{"compound": "lukkulaisvaaraite (Ag2Pd14Te9)", "method": "DFT (r2SCAN)", "bulk modulus B0 [GPa]": 104}
{"compound": "CdHgZn2Te4", "space_group": "R3m", "method": "DFT (LDA)", "calculated lowest direct bandgap [eV]": 0.222}
{"compound": "YPt2Zn2", "space_group": "P21/m, monoclinic", "method": "DFT (r2SCAN)", "interband ε2 at 3 eV": 12, "interband ε2 at 5 eV": 6.5}
{"compound": "LaPS", "space_group": "Pnma", "method": "r2SCAN shifted to the HSE06 gap", "calculated excess of the optical onset over the energy gap [eV]": 0.75, "threshold energy for direct absorption of 10 per micrometer [eV]": 2.62, "direct contribution to the absorption coefficient at 589 nm [per μm]": 5.2, "ideal solar cell efficiency η (thickness L = 0.5 μm, direct absorption) [%]": 11.9}
{"compound": "BeO", "space_group": "P63/m", "system": "at 300 K", "method": "DFT (r2SCAN)", "cubic anharmonic force as a percentage of the harmonic force at classical thermal displacements": 13, "four-phonon percentage of the total scattering rate of heat-carrying phonons": 4, "off-diagonal contribution to lattice thermal conductivity in percent": 1}
{"compound": "columbite-type magnesium metavanadate", "system": "magnesium self-interstitial", "method": "r2SCAN with HSE06 band edges", "remark": "further charges may be stable", "charge-state transition level (2+/+) referenced to the VBM [eV]": 2.45, "charge-state transition level (2+/+) under the CBM [eV]": 1.11}
{"compound": "LaSc(BO3)2", "space_group": "R-3, rhombohedral", "method": "hybrid DFT (HSE06)", "optical dielectric constant": 3.26, "index of refraction": 1.81, "Δn": 0.087, "below-gap reflectance": 0.083, "electronic polarizability volume [Å³ per formula unit]": 12.1}
{"compound": "NbCo3Ga2", "space_group": "P4/mmm, tetragonal", "method": "r2SCAN+SOC", "MAE per unit volume [MJ/m³]": 0.31, "magnetocrystalline energy [meV per magnetic atom]": 0.049}
{"compound": "TaRu2Zn", "space_group": "P4/mmm", "method": "DFT (r2SCAN)", "size of the Ru NMR quadrupolar coupling CQ [MHz]": 73.3, "Ru NQR frequency ν_NQR (highest line) [MHz]": 21.4, "principal EFG component Vzz at the Zn site [×10²¹ V/m²]": -0.02}
{"compound": "Sr4PbTe3Se2", "space_group": "Cm", "method": "MACE-MPA-0 (machine-learned potential)", "V/N [Å^3/atom]": 34.8}
{"compound": "Pt2Au", "space_group": "I4/mmm, tetragonal", "method": "DFT (r2SCAN)", "V/N [Å^3/atom]": 16.0}
{"compound": "ScHfZrCu", "space_group": "P4mm", "method": "DFT (r2SCAN)", "per-atom electron population of the occupied Cu(3d) states": 9.6, "occupied Cu 3d band center relative to the Fermi level [eV]": -3.52}
{"compound": "Ir0.75Ni0.25Ge", "space_group": "Pnma, orthorhombic", "system": "random-alloy phase", "method": "DFT (r2SCAN)", "ΔE_mix [meV per atom]": -22.4, "solid-solution interaction parameter W [eV per shared site]": -0.239, "ρ_calc [g/cc]": 12.74, "relative volume of mixing ΔV_mix/V_Vegard [%]": 0.4}
{"compound": "AgC6N5H4", "space_group": "P-1", "measured": "volume = 11.02 Å³/atom (298 K, diffraction)", "method": "r2SCAN+rVV10", "V/N [Å^3/atom]": 10.3}
{"compound": "C14H8Cl2N4", "space_group": "P21/c", "method": "r2SCAN+rVV10", "electron density-of-states effective mass [mₑ]": 13, "300 K effective density of conduction-band states NC [cm⁻³]": 1.1e+21, "ΔE to next CB [eV]": 0.00, "density of states effective mass of holes [mₑ]": 19, "VB effective density of states at 300 K [cm⁻³]": 2e+21, "energy separation between the two highest valence bands [eV]": 0.00}
{"compound": "MoGa", "space_group": "R-3m", "method": "DFT (r2SCAN)", "DOS within ~0.2 eV of EF [states/eV per atom]": 0.573, "average Fermi velocity [10⁵ m/s]": 6.155, "relative energy E_rel (reference: I41/amd structure) [meV per atom]": -40.26}
{"compound": "Zn8Be7PtS16", "space_group": "P1, triclinic", "method": "DFT (r2SCAN)", "ρ_calc [g/cc]": 3.87, "energy relative to competing phases [meV per atom]": 112, "cohesive energy [eV per atom]": 3.79}
{"compound": "BaCeCuSe2S", "space_group": "Cmcm, orthorhombic", "method": "hybrid DFT (HSE06)", "calculated band gap [eV]": 1.98}
{"compound": "stannous hydrogen phosphate (SnHPO4)", "space_group": "P21/c, monoclinic", "method": "r2SCAN+rVV10 and r2SCAN", "electron polaron coupling constant α": 4.08, "polaron binding energy for electrons [meV]": 193, "electron effective mass including polaronic renormalisation [mₑ]": 2.1, "hole Fröhlich parameter αh": 5.39, "polaronic binding energy of a hole [meV]": 257, "average ħω_LO [meV]": 44}
{"compound": "Y3ReO7", "space_group": "C2221, orthorhombic", "method": "DFT (r2SCAN)", "average phonon frequency of the Y atoms [cm-1]": 186, "average phonon frequency of the Re atoms [cm-1]": 188, "average phonon frequency of the O atoms [cm-1]": 423}
{"compound": "Gd5Y3O12(011) slab", "space_group": "I212121, orthorhombic", "system": "GdO3 termination above GdY, GdO3 and O and, on the other side, O termination above GdO", "method": "DFT (r2SCAN)", "average surface energy of the two slab faces [J m⁻²]": 1.27, "height of occupied surface states above the valence-band maximum (VBM) [eV]": 0.27, "onset of empty surface states below the bulk CB edge [eV]": 0.57, "isotropic part of the mean tensile surface stress [N/m]": 0.3}
{"compound": "Mg2Cu3P", "space_group": "P63/mmc, hexagonal", "system": "carbon at the phosphorus position, 1-in-6 replacement", "method": "hybrid DFT (HSE06)", "DOS within ~0.4 eV of EF [states/eV per atom]": 0.156}
{"compound": "CsK2Ag2H5", "space_group": "C2/m, monoclinic", "system": "at the lattice parameters of CsK2Na2H5", "method": "DFT (r2SCAN)", "lowest q = 0 optical phonon frequency ν_opt (minus sign if imaginary) [cm-1]": -39.51}
{"compound": "MgZrN2(110) slab", "space_group": "I41/amd, tetragonal", "system": "7.9 Å slab", "method": "mTASK", "calculated band gap [eV]": 1.56}